Simulation summary

Sr3(BO3)2 (R-3c) was studied in self-consistent phonons (a learned potential corrected by r2SCAN, on DFT's structure as the potential relaxed it when warm), where its vibrational free energy at 300 K by SCPH in a potential corrected to r2SCAN equals 53.7 meV per atom, its volume at 300 K by SCPH in a potential corrected to r2SCAN equals 13.72 Å³ per atom and its anharmonicity σ at 300 K by SCPH in a potential corrected to r2SCAN equals 0.231. In experiments on it, the volume is 13.48 Å³/atom (diffraction).